Formula & Space group & System & Theory & Remark & Result & observed \\
\hline
BC$_{2}$N & #25 & - & r2SCAN+D4 & - & average volume per atom 5.8 Å³ per atom & - \\
CrSbO$_{4}$ & #109 & double counting: following, kelvin: 600 & PBEsol+DMFT at 600 K & - & percentage of magnetic-ion-derived states at the poorer edge of the DMFT gap E$_{g}$, reported as 0 if E$_{g}$ is zero or set by a wide band 0.0 % & - \\
PON & I-4m2 & - & HSE06 & - & calculated VBM–CBM gap 6.73 eV & - \\
VNbO4 & Pc & +0.8% biaxial strain in the (001) plane & CHGNet 0.3.0 (machine-learned potential) & - & energy relative to the unstrained structure 0.830 meV atom⁻¹; average of the two in-plane principal stresses (tension taken as positive) 1.369 GPa & - \\
KNH$_{2}$ & #11 & - & the Bethe-Salpeter equation (on r2SCAN's bands) & - & total oscillator strength per unit volume of the lowest-energy bright exciton 1.34 per nm³; E(S$_{1}$) − E(T$_{1}$) 259.8 meV; BSE binding energy of the lowest singlet exciton 0.969 eV; splitting between the lowest singlet and the lowest bright exciton 0.000 meV & - \\
ordered HgSe$_{0.75}$S$_{0.25}$ & #6 & - & optB86b-vdW & - & average volume per atom 26.7 Å³ per atom & - \\
ordered W$_{0.5}$Mo$_{0.5}$SSe & #8 & sheet, 3 monolayers & MACE-MPA-0+D3(BJ) (machine-learned potential) & - & energy of cleavage 0.52 J m⁻² & - \\
breithauptite (NiSb) & P63/mmc & at 20 GPa & r2SCAN & - & lowest zone-centre optic mode frequency (negative when imaginary) 172.3 1/cm; e-ph resistivity at 300 K (I ∥ ab) 5.059 uOhm cm; phonon-limited resistivity along the c axis at 300 K 6.772 uOhm cm; λ$_{ep}$ 0.221; mean free path of electrons at 300 K 19.16 nm & - \\
PdSeS & #19 & - & rev-vdW-DF2 & - & D$_{calc}$ 5.88 g/cc; decomposition energy ΔE$_{d}$ (compound minus competing phases) 32 meV atom⁻¹ & - \\
Rb$_{2}$NaLuF$_{6}$ & #225 & - & HSE06 & - & calculated VBM–CBM gap 8.65 eV & - \\
Mg$_{10}$CdPb & #189 & - & MACE-MPA-0 (machine-learned potential) & - & average volume per atom 23.2 Å³ per atom & - \\
ZnCdO2 & P4/mmm & - & LDA+U & - & calculated VBM–CBM gap 0.00 eV & - \\
hexagonal diamond Si & #194 & +2.4% strain applied along the [11$\bar{2}$0] axis & modified Tersoff (force field) & - & energy relative to the unstrained structure 5.918 meV atom⁻¹; tension-positive uniaxial stress 3.939 GPa & - \\
LuZnF$_{5}$ & #119 & - & HSE06 & - & calculated VBM–CBM gap 7.78 eV & - \\
Rb$_{6}$SeI & #38 & - & r2SCAN & - & enthalpy of formation -0.81 eV atom⁻¹ & - \\
B-type Tb$_{2}$O$_{3}$ & - & gap: HSE06, wavelength: 589, thickness: 500 & PBE with independent particles and HSE06's gap, where absorption reaches 1 per μm & by direct transitions alone, 0.25 eV above the indirect gap & photon energy at which the absorption coefficient reaches 1 μm⁻¹ 5.82 eV & - \\
Ga2Al4O9 & P-3c1 & temperature: 300, bands: hse06, carriers: holes, doping: 19 & strained cells' levels (r2SCAN, without spin-orbit coupling) & - & hole deformation potential 1.5 eV & - \\
AuIn$_{2}$ (C$_{1}$) evaluated at 0.25 on the In-richness scale & - & - & VASP (PBEsol) & - & area fraction of {100} facets 6.60 %; area fraction of the dominant facets 71.2 %; WF spread 90 meV; surface stress (mean) 1.19 N/m & - \\
CsCl-type RhIn & Pm-3m & - & PBEsol & - & D$_{calc}$ 11.19 g/cc; ⟨d$_{NN}$⟩ 2.759 angstrom; a 3.185 angstrom; average distance from the In site to its 8 nearest neighbors 2.759 angstrom & a = 3.2 Å (CsCl type (B2)) \\
ICl & #63 & - & rev-vdW-DF2 & - & average volume per atom 33.8 Å³ per atom & ICl (P21/c): volume = 35.72 Å³/atom (diffraction) \\
Na$_{2}$TlGaSe$_{4}$ & #82 & - & r2SCAN+rVV10 & - & D$_{calc}$ 4.66 g/cc; crystal binding energy relative to isolated atoms 3.13 eV atom⁻¹ & - \\
ErScO$_{3}$ & #148 & - & r2SCAN & - & D$_{calc}$ 6.77 g/cc; decomposition energy ΔE$_{d}$ (compound minus competing phases) 56 meV atom⁻¹ & - \\
NbW2S6 & - & neutral S-on-W antisite (site 1 of 2) in a sheet, 27-atom cell & PBEsol & - & workfunction 5.80 eV & - \\
AlCu & #194 & - & r2SCAN & - & room-temperature resistivity 7.8 uOhm cm & AlCu (C2/m): resistivity = 11.4 μΩ cm \\